Calculated properties

formula  symmetry  theory  result  measured
Ni3AgIn2 intermetallic  P-6m2  DFT-PBEsol  in-plane ρλ product 14.91 10⁻¹⁶ Ω m²; ρ_0λ along c 11.20 10⁻¹⁶ Ω m²; Voigt-Reuss-Hill Poisson ratio ν_VRH 0.327; v_L (polycrystal) 4.618 km/s; S-wave velocity of the polycrystalline material 2.340 km/s; Debye characteristic temperature from elastic data 307.9 K  -
AlInNSb  R3m  SevenNet-l3i5 (machine-learned potential)  stiffness matrix element C44 16.00 GPa; Voigt-Reuss-Hill Poisson ratio ν_VRH 0.392; v_L (polycrystal) 3.987 km/s; S-wave velocity of the polycrystalline material 1.678 km/s; Debye characteristic temperature from elastic data 200.8 K  -
GaAl2P3 (gallium aluminum phosphide)  P3m1  PBE+D3(BJ)  arithmetic mean of the Voigt and Reuss shear moduli 50.13 GPa; Hill Young's modulus E_H 125.9 GPa; stiffness matrix element C11 162.8 GPa; stiffness matrix element C12 51.91 GPa; stiffness matrix element C13 43.63 GPa  -
CsLa2CuSe6 (cesium lanthanum copper selenide)  C2/m  DFT-r2SCAN  mass per unit volume 5.20 g/cc; decomposition energy (negative if stable) -5 meV atom⁻¹; energy of cohesion 4.27 eV atom⁻¹  -
I2Mg2Se  Ibam  DFT-r2SCAN  mass per unit volume 3.90 g/cc; decomposition energy (negative if stable) 109 meV atom⁻¹; energy of cohesion 2.91 eV atom⁻¹  -
Sr2ZnN2  I4/mmm  PET-OMat-S (machine-learned potential)  average κ_L at 300 K 4.679 W m⁻¹ K⁻¹; phonon thermal conductivity κ_ph in the plane normal to c at 300 K 4.129 W m⁻¹ K⁻¹; c-axis lattice thermal conductivity at 300 K 5.781 W m⁻¹ K⁻¹; direction-averaged lattice contribution to the thermal conductivity at 300 K with every element isotopically pure 4.764 W m⁻¹ K⁻¹  -
Ba2BiN (barium bismuth nitride)  Cmcm  r2SCAN+rVV10  mass per unit volume 6.79 g/cc; decomposition energy (negative if stable) 297 meV atom⁻¹; energy of cohesion 3.68 eV atom⁻¹; total DOS at the Fermi energy 0.22 per eV per atom  -
Hf3WAl2C2 (hafnium tungsten aluminum carbide)  P3m1  PET-MAD-S 1.6 (machine-learned potential)  enthalpy of formation -0.61 eV atom⁻¹  -
CsLi3N12  P-4  DFT-r2SCAN  mass per unit volume 1.93 g/cc; decomposition energy (negative if stable) 120 meV atom⁻¹; energy of cohesion 4.02 eV atom⁻¹  -
Tl2VF5  P4/mmm  r2SCAN+U  enthalpy of formation -2.60 eV atom⁻¹  -
defect chalcopyrite Ga2Te4Zn  I-4  DFT-PBEsol  bulk modulus B 35 GPa  Ga2Te4Zn (alloy, I-42m): bulk modulus 39.8 GPa (295 K, diamond-anvil X-ray diffraction to 12.1 GPa)
BC2P  I-42d  r2SCAN, harmonic  min. optical phonon freq. at Γ (DFT-r2SCAN, neg. if imag.) 474 cm-1; highest q = 0 phonon frequency from the analytic part of the r2SCAN dynamical matrix 996 cm-1; DFT (r2SCAN) frequency of the lowest-lying period-doubling lattice mode (imaginary taken as negative) 325 cm-1; softest unstable phonon frequency calculated with the r2SCAN functional (negative, or 0 if there is none) 0 cm-1; maximum phonon frequency (r2SCAN) 1083 cm-1; average phonon frequency (r2SCAN) 715 cm-1  -